## SrV2O5 (Cccm, no. 66)
r2SCAN+U results
average volume per atom: 15.5 A^3/atom

## IrCu4Zn (Cmmm, no. 65)
r2SCAN meta-GGA results
average volume per atom: 12.3 A^3/atom

## NaSiH3 (Pnma)
r2SCAN meta-GGA results
average volume per atom: 12.7 A^3/atom

## Nb5CN4 (P-6m2, no. 187)
DFT (PBEsol) results
average volume per atom: 10.8 A^3/atom

## Ba2CuGa (R3m, no. 160)
DFT-LDA results
average volume per atom: 34.3 A^3/atom

## TaNbAu8 (Cmmm, no. 65)
r2SCAN+SOC results
average volume per atom: 17.4 A^3/atom

## BaLaAlO4 (P2_12_12_1, no. 19)
r2SCAN+rVV10 results
average volume per atom: 14.8 A^3/atom

## Ta5C3 (R-3m, no. 166)
r2SCAN meta-GGA results
average volume per atom: 13.1 A^3/atom

## Tl (P6_3/mmc, no. 194)
RPBE results
average volume per atom: 33.7 A^3/atom
experimental value: volume = 28.04 Å³/atom (5 K, diffraction)

## AgIrF5 (C2/c, no. 15)
r2SCAN meta-GGA results
average volume per atom: 15.7 A^3/atom

## PaAl3 (Pm-3m, no. 221)
r2SCAN meta-GGA results
average volume per atom: 19.7 A^3/atom

## Ag3Pt4Zn (I4/mmm, no. 139)
DFT (PBEsol) results
average volume per atom: 15.3 A^3/atom

## akimotoite (MgSiO3) (R-3)
r2SCAN meta-GGA results
average volume per atom: 8.7 A^3/atom
experimental value: volume = 8.75 Å³/atom (diffraction)

## CaAg10Ga2 (Fmmm)
r2SCAN meta-GGA results
average volume per atom: 18.4 A^3/atom

## K5Zr2F13 (C2/m, no. 12)
r2SCAN meta-GGA results
average volume per atom: 16.9 A^3/atom

## LaCu3O6 (Cccm, no. 66)
r2SCAN meta-GGA results
average volume per atom: 13.9 A^3/atom